{"formula": "YbNi3", "sg": "#166", "xc": "r2SCAN", "energy above hull [meV/atom]": 0.0, "cohesive energy [eV/atom]": 4.27, "states at Fermi level [per eV per atom]": 1.64, "unenhanced Sommerfeld coefficient [mJ/(mol K²)]": 15.48, "density [g/cm³]": 10.46, "formation energy with spin-orbit coupling [eV/atom]": -0.301, "observed": "formation enthalpy -104 kJ/mol"}
{"formula": "Fe4Al3(001) slab", "sg": "#139", "case": "9.8 Å film", "xc": "PBEsol+DMFT", "electronic heat capacity coefficient γ [mJ/(mol K²)]": 175.28}
{"formula": "TiCo2Pt", "sg": "P4/mmm", "case": "-0.75% biaxial strain in the (001) plane", "xc": "PBEsol+DMFT", "electronic heat capacity coefficient γ [mJ/(mol K²)]": 15.700}
{"formula": "NbC", "sg": "#187", "xc": "PBEsol+DMFT", "electronic heat capacity coefficient γ [mJ/(mol K²)]": 4.286, "observed": "NbC (Fm-3m): Sommerfeld coefficient 3 mJ/(mol K²) (from the normal state's heat capacity, on a pressed powder)"}
{"formula": "Bi4MgTe7", "sg": "#164", "xc": "r2SCAN+rVV10", "isochoric heat capacity (50 K) [J/(mol K)]": 178, "isochoric heat capacity (100 K) [J/(mol K)]": 256, "isochoric heat capacity (200 K) [J/(mol K)]": 287, "isochoric heat capacity (298 K) [J/(mol K)]": 294, "isochoric heat capacity (600 K) [J/(mol K)]": 298, "isochoric heat capacity (1000 K) [J/(mol K)]": 299}
{"formula": "Zr3VFe8", "sg": "#160", "xc": "r2SCAN", "energy above hull [meV/atom]": 45, "cohesive energy [eV/atom]": 5.06, "states at Fermi level [per eV per atom]": 0.82, "unenhanced Sommerfeld coefficient [mJ/(mol K²)]": 23.0, "density [g/cm³]": 7.42}
{"formula": "half-Heusler ScRhTe", "xc": "r2SCAN", "lowest optical phonon at the zone centre (negative if imaginary) [cm⁻¹]": 167.5, "mean linear thermal expansion coefficient at 300 K [10⁻⁶/K]": 9.649, "mean Grüneisen parameter at 300 K": 1.843, "heat capacity at constant pressure at 300 K [J/(mol K)]": 71.76, "entropy at 298.15 K [J/(mol K)]": 98.73}
{"formula": "YSn3", "sg": "#139", "xc": "r2SCAN", "energy above hull [meV/atom]": 109, "cohesive energy [eV/atom]": 3.85, "states at Fermi level [per eV per atom]": 0.57, "unenhanced Sommerfeld coefficient [mJ/(mol K²)]": 5.36, "density [g/cm³]": 7.06, "formation energy with spin-orbit coupling [eV/atom]": -0.372, "observed": "YSn3 (Pm-3m): formation enthalpy -209.2 kJ/mol (calorimetry)"}